First-principles data

When electrons in half-Heusler TiRhSb (F-43m) is calculated with r2SCAN+SOC (remark: The undoped crystal's own electrons and holes change the coefficient by 10 μV/K or more up to 10¹⁹ per cm³ at 900 K, and the second set's often at heavier doping and lower temperature too. Those values hang on the gap, and on giving electrons and holes the same relaxation time), the highest power factor over relaxation time (300 K) is 11 ×10¹⁰ W/(m K² s), the highest power factor over relaxation time (600 K) is 40 ×10¹⁰ W/(m K² s) and the highest power factor over relaxation time (900 K) is 70 ×10¹⁰ W/(m K² s).
We ran r2SCAN+U on Cu2GeO4 (P4/nmm) and found that its largest atomic moment is 0.67 μB, its magnetisation is 0.00 T and its lead of parallel spins over the best other order is -44.4 meV per magnetic atom. In experiments on Cu2GeO4 (I41/amd), the ordered moment is 0.89 μB (for Cu, 2 K, neutron powder diffraction).
When Cu2Pd7Ca3 (No. 166) is calculated with DFT-r2SCAN, the electrons per atom (filled shells, Pd 4d) is 9.5, the band centre from the Fermi level (filled shells, Pd 4d) is -2.73 eV, the electrons per atom (filled shells, Cu 3d) is 9.8 and the band centre from the Fermi level (filled shells, Cu 3d) is -2.39 eV.
We ran DFT-r2SCAN on Ga5In (No. 71) and found that its electrons per atom (filled shells, In 5s) is 1.4, its band centre from the Fermi level (filled shells, In 5s) is -3.99 eV, its electrons per atom (filled shells, In 5p) is 1.3, its band centre from the Fermi level (filled shells, In 5p) is -3.70 eV, its electrons per atom (filled shells, Ga 4s) is 1.1 and its band centre from the Fermi level (filled shells, Ga 4s) is -5.84 eV.
We ran DFT-r2SCAN on GaCu2Pt5 (No. 55) and found that its colour CIELAB (L*) is 84, its colour CIELAB (a*) is 0.00, its colour CIELAB (b*) is 4 and its colour CIELAB (C*) is 4.
When OsInBa2O6 (No. 225) is calculated with DFT-r2SCAN, the Curie Weiss temperature is -184 K.
When conduction-band electrons in Rb2H3PO8Se (No. 7) is calculated with r2SCAN+SOC, the highest power factor over relaxation time (300 K) is 3.3 ×10¹⁰ W/(m K² s), the highest power factor over relaxation time (600 K) is 8.8 ×10¹⁰ W/(m K² s) and the highest power factor over relaxation time (900 K) is 14 ×10¹⁰ W/(m K² s).
We ran DFT-r2SCAN on ZnCd2S3 (No. 44) and found that its elastic constant (C44) is 31.8 GPa, its elastic constant (C55) is 31.1 GPa and its elastic constant (C66) is 11.9 GPa.
When conduction-band electrons in MgBaPF (No. 129) is calculated with HSE06+SOC, the highest power factor over relaxation time (300 K) is 3.1 ×10¹⁰ W/(m K² s), the highest power factor over relaxation time (600 K) is 8.7 ×10¹⁰ W/(m K² s) and the highest power factor over relaxation time (900 K) is 17 ×10¹⁰ W/(m K² s).
When crystalline HfVN2 on amorphous Al2O3 is calculated with r2SCAN with HSE06 band edges (remark: a learned potential made the glass; doubtful), the hole barrier is 5.101 eV.
We ran DFT-r2SCAN on Ni3CrMo2Si3 (No. 62) and found that its shear modulus is 102.2 GPa and its Young's modulus is 264 GPa.
When V4MgO5 (No. 87) is calculated with r2SCAN+U, the largest altermagnetic splitting is 0.47 eV and the mean altermagnetic splitting is 0.104 eV.
When ZnLiBO3 (No. 2) is calculated with MACE-MPA-0+D3(BJ) (machine-learned potential), the lowest optical phonon at the zone centre (negative if imaginary) is 76.81 cm⁻¹.
When AlSiTe3 (No. 162) (T = 300 K) is calculated with r2SCAN+rVV10, the lattice thermal conductivity (a) is 6.5 W/(m K), the lattice thermal conductivity (b) is 6.5 W/(m K) and the lattice thermal conductivity (c) is 1.1 W/(m K).
When SnIrCe (No. 189) is calculated with DFT-r2SCAN, the elastic constant (C11) is 191 GPa, the elastic constant (C12) is 85.7 GPa, the elastic constant (C13) is 93.6 GPa, the elastic constant (C33) is 192 GPa and the elastic constant (C44) is 56.9 GPa.
When SiGeO4 (No. 9) ((001) biaxial strain, ε = +1.6%) is calculated with PET-OMat-S (machine-learned potential), the energy relative to the unstrained cell is 1.977 meV/atom and the mean in-plane stress, positive in tension is 1.204 GPa.
We ran r2SCAN+rVV10 on Ti2PdS6 (No. 2) and found that its electron mass (at 7° from a) is 0.24 m_e, its electron mass (at 15° from c) is 1.1 m_e and its electron mass (at 15° from the normal to the ac plane) is 2.7 m_e.
We ran DFT-r2SCAN on AuCu12Pt3 (No. 123) and found that its nearest neighbours (Cu–Cu) is 2.60 Å, its nearest neighbours (Pt–Cu) is 2.60 Å and its nearest neighbours (Cu–Au) is 2.61 Å.
We ran r2SCAN+rVV10 on PbIn2ThBr8 (P2/m) and found that its field gradient Vzz (Pb) is -20.8 ×10²¹ V/m², its field gradient's asymmetry (Pb) is 0.49, its field gradient Vzz (In) is 7.20 ×10²¹ V/m², its field gradient's asymmetry (In) is 0.13, its quadrupole coupling size (In) is 134 MHz and its highest NQR line (In) is 22.4 MHz.
We ran DFT-r2SCAN on Y2HfSe5 (Pnma) and found that its energy above hull is 58 meV/atom, its cohesive energy is 5.30 eV/atom, its density is 6.69 g/cm³ and its formation energy with spin-orbit coupling is -1.896 eV/atom.
When AcSi2 (No. 141) is calculated with r2SCAN+rVV10, the density is 6.61 g/cm³, the energy above competing phases is -44 meV/atom, the cohesive energy is 5.12 eV/atom and the states at Fermi level is 0.39 per eV per atom.
We ran DFT-HSE06 on ZrMoSi (I4/mmm) and found that its density of states within about 0.2 eV of the Fermi level is 0.383 states/eV per atom.
We ran r2SCAN+U on Cu2Tl3F7 (No. 139) and found that its magnetic moment is 0.00 μB per atom.
When WCaSrBaO6 (No. 216) is calculated with HSE06+BSE, the binding energy of the lowest direct exciton is 1.169 eV and the refractive index at 589 nm with excitons is 2.139.
We ran DFT-r2SCAN on Cu5Pd6Mn (No. 65) and found that its states at the Fermi level is 0.25 per eV per atom.
When InSeO4F (No. 12) is calculated with DFT-r2SCAN, the field gradient Vzz (F) is 8.28 ×10²¹ V/m² and the field gradient's asymmetry (F) is 0.84.
We ran DFT-r2SCAN on YbF3 (Pnma) and found that its distance to the valence top of the other spin is 0.93 eV.
When TiCrY2O6 (No. 14) is calculated with DFT-HSE06, the calculated least direct gap is 2.40 eV.
When Cd3BeS2Se2 (No. 160) is calculated with DFT-HSE06, the volume is 19.5 Å³ per atom.
We ran r2SCAN+rVV10 shifted to the HSE06 gap on C24H32CdN4O14S2 (P-1) and found that its refractive index at long wavelengths is 1.73, its electronic permittivity is 2.99, its refractive index at 589 nm is 1.77, its birefringence at long wavelengths is 0.333, its birefringence at 589 nm is 0.392 and its Abbe number is 20.
We ran DFT-r2SCAN on tavorite LiMgSO4F and found that its shear modulus is 33.8 GPa, its Young's modulus is 86.1 GPa, its Poisson ratio is 0.28, its density is 2.78 g/cm³, its hydrostatic bulk modulus is 60.2 GPa and its universal anisotropy index is 1.4.
We ran DFT-r2SCAN on Ta5Ge (No. 115) and found that its magnetic moment is 0.00 μB per atom.